{"formula": "Rb2K5O2Br3", "sg": "I4/mmm", "xc": "r²SCAN+rVV10 shifted to the HSE06 gap", "computed absorption edge offset above Eg [eV]": 0.19, "direct absorption onset at α = 10 μm⁻¹ [eV]": 5.58, "direct absorption coefficient at 589 nm [per μm]": 0.00, "limiting efficiency of a 0.5-micrometre-thick solar cell based on the direct absorption spectrum [%]": 14.5}
{"formula": "Sc3Au2Zn7", "sg": "R-3m", "xc": "r2SCAN", "per-atom electron population of the occupied Sc(3d) states": 2.1, "occupied Sc 3d band center relative to the Fermi level [eV]": -1.63, "per-atom electron population of the occupied Au(5d) states": 9.7, "occupied Au 5d band center relative to the Fermi level [eV]": -5.11, "per-atom electron population of the occupied Zn(3d) states": 10, "occupied Zn 3d band center relative to the Fermi level [eV]": -7.57}
{"formula": "Fm-3m NiSi2(110) on F-43m GaN(110)", "xc": "r²SCAN+rVV10 with HSE06 band edges", "remark": "this method failed a lab check: a barrier's change between two metals on one substrate", "n-type barrier height [eV]": 0.607, "p-type barrier height [eV]": 2.40}
{"formula": "Sc4As3S", "sg": "Cmmm", "case": "-1% biaxial strain in the (001) plane", "xc": "r²SCAN+SOC", "density of states within about 0.2 eV of the Fermi energy [states/eV per atom]": 0.228, "strain energy [meV per atom]": 2.539, "average in-plane stress (tensile positive) [GPa]": -2.087}
{"formula": "SrCrSn2F8", "sg": "Pmmm", "xc": "r²SCAN + spin-orbit coupling", "magnetocrystalline anisotropy constant [MJ/m³]": 0.43, "magnetic anisotropy energy (MAE) [meV per magnetic atom]": 0.49}
{"formula": "CaTlO6I", "sg": "P312", "case": "on the lattice of BaTlO6I", "xc": "HSE06+BSE", "electron–hole binding energy of the lowest direct excitonic state [eV]": 0.741}
{"formula": "CoPdSb2", "sg": "P-3m1", "xc": "r2SCAN", "magnetic moment [Bohr magnetons per atom]": 0.0}
{"formula": "HoMnO3", "sg": "P63cm", "xc": "HSE06", "a [angstrom]": 6.098, "cell length c [angstrom]": 11.364, "measured": "a = 6.141, c = 11.434 Å (X-ray diffraction)"}
{"formula": "SiF4", "sg": "I-43m", "xc": "r²SCAN + spin-orbit coupling", "spin-orbit splitting energy Δ0 of the valence band [eV]": 0.033, "spin splitting ΔEVB [meV]": 0.00, "conduction-electron spin splitting [meV]": 0.00}
{"formula": "Ba3Ge6O9N4", "sg": "P3", "xc": "r2SCAN", "elastic stiffness C11 [GPa]": 154, "elastic stiffness C12 [GPa]": 51.1, "elastic stiffness C13 [GPa]": 47.9, "elastic stiffness C33 [GPa]": 95.9, "elastic stiffness C44 [GPa]": 39.7, "elastic stiffness C14 [GPa]": 5.7}
{"formula": "D022 TiAl3", "xc": "HSE06", "computed electronic band gap [eV]": 0.0, "measured": "TiAl3 (phase not stated): band gap = 0 eV (metallic, no gap)"}
{"formula": "tetragonal WO3", "sg": "P4/nmm", "xc": "HSE06", "computed electronic band gap [eV]": 1.7, "measured": "WO3 (P21/c): band gap = 2.76 eV"}